{"compound": "UCrCsS4", "space_group": "P-1", "method": "r²SCAN+rVV10 shifted to the HSE06 gap", "refractive index at long wavelengths": 2.63, "electronic permittivity": 6.92, "refractive index at 589 nm": 2.78, "birefringence at long wavelengths": 0.611, "birefringence at 589 nm": 1.785, "onset of direct absorption at 1 per μm [eV]": 1.76}
{"compound": "Sb2O(SO4)2", "space_group": "P41212", "method": "r2SCAN", "bulk modulus [GPa]": 20}
{"compound": "NaInCl3", "space_group": "P-31m", "method": "r²SCAN+rVV10", "computed band gap [eV]": 3.4}
{"compound": "AlNaAsH", "space_group": "P6_3mc", "method": "CAM-B3LYP", "lowest optical phonon at the zone centre (negative if imaginary) [cm⁻¹]": 55.18}
{"compound": "PbNiO3 (lead nickelate)", "space_group": "R3c", "method": "r²SCAN+U", "sizes of spin moments (with spin-orbit coupling, Ni) [μB]": 1.67}
{"compound": "Hf2SSe3", "space_group": "Pmn21", "system": "sheet, 3 layers", "experiment": "bulk Hf2SSe3 (alloy, P-3m1): band gap 1.35 eV (300 K, optical absorption edge)", "method": "r²SCAN+D3(BJ)", "computed band gap [eV]": 0.8}
{"compound": "ordered In0.25Ga0.75N(100) slab", "space_group": "Pmn2_1", "method": "r2SCAN", "surface energy [J/m²]": 1.8}
{"compound": "AlGaN2(000-1) with a Pd5In3 overlayer", "method": "r²SCAN with HSE06 band edges", "remark": "this method failed its lab check", "electron barrier [eV]": 3.04, "hole barrier [eV]": 1.14}